{"compound": "CsRbTe2", "space_group": "Pmc21", "method": "HSE06", "calculated minimum direct band gap [eV]": 1.829}
{"compound": "C16H10ClN3O2Zn", "space_group": "P2_1/m", "method": "r²SCAN+rVV10", "phonon contribution to the Helmholtz free energy (T = 50 K) [meV per atom]": 193, "phonon contribution to the Helmholtz free energy (T = 100 K) [meV per atom]": 192, "phonon contribution to the Helmholtz free energy (T = 200 K) [meV per atom]": 186, "phonon contribution to the Helmholtz free energy (T = 298 K) [meV per atom]": 177, "phonon contribution to the Helmholtz free energy (T = 600 K) [meV per atom]": 129, "phonon contribution to the Helmholtz free energy (T = 1000 K) [meV per atom]": 27}
{"compound": "Sr3B2N4", "space_group": "Immm", "method": "r²SCAN", "average net Bader charge per Sr atom [e]": 1.55, "average net Bader charge per B atom [e]": 2.04, "average net Bader charge per N atom [e]": -2.18}
{"compound": "RbCuZrSe3", "space_group": "Cmcm", "method": "PBEsol", "calculated Eg (direct) [eV]": 0.15, "measured": "band gap 0.95 eV (diffuse reflectance)"}
{"compound": "barium tungsten oxide (BaW2O6)", "space_group": "C2/m", "system": "300 K", "method": "r²SCAN+U", "lattice thermal conductivity κL [W m-1 K-1]": 3.5, "isotopically pure lattice thermal conductivity [W m-1 K-1]": 3.6, "phonon thermal conductivity for a grain size of 100 nm [W m-1 K-1]": 2.9, "phononic thermal diffusivity [mm²/s]": 1.7, "constant-volume volumetric heat capacity ρc_v [MJ/(m³ K)]": 2.03, "heat-capacity-weighted anharmonic linewidth (% of frequency)": 2.3}
{"compound": "intermetallic Ba6PdAg", "space_group": "R-3", "method": "r²SCAN", "remark": "metallic, and in good metals electrons carry most of the heat", "bulk/shear modulus ratio": 1.97, "longitudinal acoustic velocity [km s⁻¹]": 2.25, "transverse speed of sound [km s⁻¹]": 1.24, "vm [km s⁻¹]": 1.38, "TD [K]": 109, "κ_min [W m-1 K-1]": 0.18}
{"compound": "YIr2 (100) with a PtSi (100) overlayer", "method": "r²SCAN+rVV10", "interface separation energy [J/m²]": 4.05, "smallest cross-interface atomic separation [angstrom]": 2.36, "ΔΦ (film relative to the substrate) [eV]": 1.22}
{"compound": "Pb5Cd2Se2Te5", "space_group": "Cm", "system": "Br-on-Te substitution (site 2 of 5), substitution level 1/15", "method": "N12", "remark": "doubtful: it includes the strain energy of another functional's geometry", "ΔE_sub [eV]": -0.39}
{"compound": "NaZr2SbTe2", "space_group": "R-3m", "method": "BEEF-vdW", "volume [Å3/atom]": 27.7}
{"compound": "Ta3WTi2C6", "space_group": "P-1", "system": "neutral Ta vacancy (site 1 of 2), 24-atom cell", "method": "r²SCAN", "mean density of states in a window of roughly ±0.4 eV centred on EF [states/eV per atom]": 0.261}
{"compound": "Al2Te2Se", "space_group": "Imm2", "method": "r²SCAN and r²SCAN+rVV10", "low-frequency dielectric constant": 8.9}
{"compound": "intermetallic ZrIr6Al", "space_group": "P4/mmm", "system": "under uniaxial strain of -2% in the [001] direction", "method": "r²SCAN", "cell length a [angstrom]": 3.950, "lattice constant c [angstrom]": 7.544, "crystallographic density Dx [g/cm^3]": 17.94, "average distance from each atom to its closest neighbor [angstrom]": 2.702, "shortest Ir nearest-neighbour distance [angstrom]": 2.672, "distance from iridium to the furthest atom in its first coordination sphere [angstrom]": 2.793}
{"compound": "β-silicon nitride", "system": "defect pair of an Al-on-Si substitution and a Ge-on-Si substitution", "method": "r²SCAN", "remark": "Al_Si–Ge_Si(-3) has rearranged away from the named sites; some electrons of Al_Si–Ge_Si(-3) may be the host's own", "complex binding energy for Al(Si)′ + Ge(Si)′′ ⇌ (Al(Si)–Ge(Si))′′′ (> 0 is attractive) [eV]": -0.68}
{"compound": "Ni2RhSe2", "space_group": "P-1", "method": "r²SCAN", "principal EFG component Vzz at the Rh site [×10²¹ V/m²]": -1.30, "asymmetry parameter η of the Rh EFG tensor": 0.78}
{"compound": "SiAs4Se8", "space_group": "F-43m", "system": "Si-on-As antisite defect, under the most favorable growth conditions for the defect", "method": "r²SCAN+rVV10 with HSE06 band edges", "charge-state +1 formation energy (EF at the VB maximum) [eV]": 0.68, "charge-state 0 formation energy (EF at the VB maximum) [eV]": 1.23, "charge-state -1 formation energy (EF at the VB maximum) [eV]": 2.02}
{"compound": "iron palladium bromide (FePdBr5)", "space_group": "C2/c", "method": "HSE06", "calculated VBM–CBM gap [eV]": 1.52}
{"compound": "Cu2CdGeTeS3", "space_group": "Cm", "system": "Sb-on-Ge substitution, under the most favorable growth conditions for the defect", "method": "r²SCAN with HSE06 band edges", "E_form (EF at midgap) [eV]": 1.37}
{"compound": "Ti2MnFeIr2Al2", "space_group": "P-4m2", "method": "PBEsol", "mean density of states in a window of roughly ±0.2 eV centred on EF [states/eV per atom]": 0.569, "spin polarization near the Fermi level [%]": -79.26, "maximum spin magnetic moment on a single atom [μB]": 0.952, "magnetocrystalline anisotropy energy (positive for an easy axis) [meV per atom]": -0.031, "MCA energy density (+ easy axis, − easy plane) [MJ/m³]": -0.375, "orbital magnetic moment of the most magnetic element [μB]": 0.066}
{"compound": "rubidium uranium neptunium selenide (Rb3U2NpSe6)", "space_group": "C2/m", "method": "r²SCAN+rVV10", "number of 4p electrons per rubidium atom in filled states": 6.0, "occupied Rb 4p band centre relative to the VBM [eV]": -12.30, "number of 6d electrons per uranium atom in filled states": 1.9, "number of 5f electrons per uranium atom in filled states": 3.2, "occupied U 5f band centre relative to the VBM [eV]": -0.33, "number of 6d electrons per neptunium atom in filled states": 1.9}
{"compound": "amorphous Al2O3", "system": "Co on Al's site, mean over sites", "method": "HSE06", "remark": "this method missed its lab check; a learned potential made the glass; only 1 of 6 sites gave a value", "Et − EV, vertical transition 0 → +1 [eV]": -0.49, "vertical defect level below Ec, charge state 0 to +1 [eV]": 5.93, "Et − EV, vertical transition -1 → -2 [eV]": 6.84, "vertical defect level below Ec, charge state -1 to -2 [eV]": -1.31}
{"compound": "SrTe (100) with a TaB (010) overlayer", "method": "r²SCAN+rVV10", "remark": "this method failed a lab check: work of separation", "interface separation energy [J/m²]": 1.33}
{"compound": "In3AlAs2Sb2", "space_group": "Cmm2", "method": "SevenNet-l3i5 (machine-learned potential)", "elastic Debye temperature θD [K]": 199.5}
{"compound": "cubic C (111) with an Ag2GeS3 (010) overlayer", "method": "r²SCAN+rVV10", "smallest cross-interface atomic separation [angstrom]": 1.86}
{"compound": "intermetallic SrCaBi4", "space_group": "Pm", "method": "r²SCAN+rVV10", "bulk modulus [GPa]": 38}